Calculations on Zn5Rh6W in #65 with r2SCAN yield an imaginary dielectric function ε2 (interband only) at 0.5 eV of 48, an imaginary dielectric function ε2 (interband only) at 0.75 eV of 37, an imaginary dielectric function ε2 (interband only) at 1 eV of 34, an imaginary dielectric function ε2 (interband only) at 1.25 eV of 28, an imaginary dielectric function ε2 (interband only) at 1.5 eV of 25 and an imaginary dielectric function ε2 (interband only) at 2 eV of 26. Calculations on In3S4 in #12 with r2SCAN yield a cell volume per atom of 22.8 Å³ per atom. When In3S4 (Fd-3m) is measured, the volume is 22.02 Å³/atom (diffraction). Calculations on Y4BNS2 in #10 with r2SCAN (remark: doubtful) yield an intrinsic resistivity at 300 K of 52.9 μΩ-cm. With WC, we obtain for a (001) slab of Pt2Mo (about 12 Å thick, with Ni for the outermost Pt) an average DOS within approximately ±0.2 eV of the Fermi level of 1.036 states/eV per atom. Calculations on antiperovskite AlTi3C with PET-MAD-S 1.6 (machine-learned potential) yield a cell volume per atom of 14.5 Å³ per atom. With r2SCAN+SOC, we obtain for valence-band holes in colquiriite-type LiSAF (remark: The holes are so heavy that they may hop rather than move in bands, which the calculation assumes) a peak relaxation-time-normalized power factor at 300 K of 6.3 ×10¹⁰ W/(m K² s), a peak relaxation-time-normalized power factor at 600 K of 6.7 ×10¹⁰ W/(m K² s) and a peak relaxation-time-normalized power factor at 900 K of 6.7 ×10¹⁰ W/(m K² s). Calculations on alpha-bismuth octaborate with r2SCAN yield a dNN(B–O) of 1.34 Å and a dNN(Bi–O) of 2.13 Å. Calculations on Fm-3m Rh(111) on top of P63/mmc AuSn(10-11), lattice match 2 with r2SCAN+rVV10 yield an ideal work of separation (W_sep) of 3.09 J m-2, a shortest distance across the interface of 2.55 Å and a contact potential difference of 0.920 eV.